Simulation summary

We ran HSE06, with r2SCAN's spin-orbit correction on Sr<sub>2</sub>Ag<sub>5</sub>ScS<sub>6</sub> [C2/m] and found that its theoretical band gap in the photodiode is 2.06 eV. We ran HSE on Ga on Li's site in K2LiGaF6 [Fm-3m] (remark: further charges may be stable) and found that its transition level above valence band (+2/0) is 6.04 eV and its transition level below conduction band (+2/0) is 2.99 eV. When TeO<sub>2</sub> [Ima2] is calculated with r²SCAN, the theoretical smallest direct gap is 3.272 eV. In the lab, TeO2 (alpha-TeO2 (paratellurite), P41212) shows a smallest direct gap of 3.79 eV (powder, diffuse reflectance spectroscopy). We ran r²SCAN on UFe₄Al₈ [I4/mmm, tetragonal] and found that its mean Bader charge (U) is 1.16 e, its mean Bader charge (Fe) is -1.69 e and its mean Bader charge (Al) is 0.70 e. We ran HSE06 with spin–orbit coupling on hole carriers in Pd<sub>3</sub>P<sub>2</sub>S<sub>8</sub> [P-3m1] and found that its highest power factor over relaxation time (300 K) is 8.4 ×10¹⁰ W/(m K² s), its highest power factor over relaxation time (600 K) is 19 ×10¹⁰ W/(m K² s) and its highest power factor over relaxation time (900 K) is 26 ×10¹⁰ W/(m K² s). We ran r²SCAN on Ir<sub>5</sub>Sn<sub>7</sub> [I4mm] (T/K = 600) and found that its median free path (heat carriers) is 14 nm, its median speed (heat carriers) is 2.2 km/s and its median lifetime (heat carriers) is 6.3 ps. We ran GGA-PBEsol on LiLa<sub>2</sub>CuO<sub>2</sub>S<sub>2</sub> [P-4m2] and found that its volume is 16.5 Å³ per atom. When Ag<sub>9</sub>Ge<sub>2</sub>O<sub>8</sub>(NO<sub>3</sub>) [P1] is calculated with HSE, the theoretical band gap is 1.26 eV. When CsTl<sub>4</sub>Cl<sub>5</sub> [Immm] is calculated with r2SCAN+rVV10, the hole mass (along b) is 0.58 m_e, the hole mass (along a) is 0.66 m_e and the hole mass (along c) is 7.4 m_e. We ran r²SCAN on ScMg<sub>2</sub>Zn<sub>6</sub> [P6/mmm] and found that its theoretical band gap is 0.00 eV. When BaSrMgP<sub>2</sub> [Cmc2<sub>1</sub>] is calculated with HSE06 with spin–orbit coupling, the undoped Seebeck coefficient (a, 900 K) is -400 μV/K, the undoped Seebeck coefficient (b, 900 K) is -285 μV/K and the undoped Seebeck coefficient (c, 900 K) is -540 μV/K. We ran r²SCAN on RbSeO<sub>2</sub>Cl [P2<sub>1</sub>/m] and found that its volume is 24.1 Å³ per atom.